DFT results

With PBE, we obtain for LaAl2Ge2 (P-3m1) (+1% uniaxial strain along [0001]) a V/N of 23.1 Å³ per atom. Measurements on unstrained LaAl2Ge2 (P-3m1) find a volume of 22.43 Å³/atom (diffraction).